Calculated properties

V2RuIr (Cmcm) | r2SCAN | 3d orbital population per V atom (occupied states): 3.8 | centre of gravity of the occupied V 3d states with respect to the Fermi energy: -2.35 eV | 4d orbital population per Ru atom (occupied states): 7.3 | centre of gravity of the occupied Ru 4d states with respect to the Fermi energy: -2.85 eV | 5d orbital population per Ir atom (occupied states): 7.9 | centre of gravity of the occupied Ir 5d states with respect to the Fermi energy: -3.67 eV
rhombohedral ordered Ga0.4Al0.6N (R3m), -3.6% (0001) biaxial strain | M06 | theoretical Eg: 5.06 eV; vs observed: Ga0.4Al0.6N (alloy, wurtzite, P63mc): band gap = 4.72 eV (film, 295 K, optical transmission)
Fm-3m Pt(100) on Fm-3m PbS(100), fit 3 | r2SCAN+rVV10 (remark: this method failed a lab check: work of separation) | work of separation W_sep: 1.98 J m-2
orthorhombic In4Pt4Y3 (Immm) | r2SCAN | ε2^inter(0.5 eV): 77 | ε2^inter(0.75 eV): 64 | ε2^inter(1 eV): 36 | ε2^inter(1.25 eV): 28 | ε2^inter(1.5 eV): 24 | ε2^inter(2 eV): 13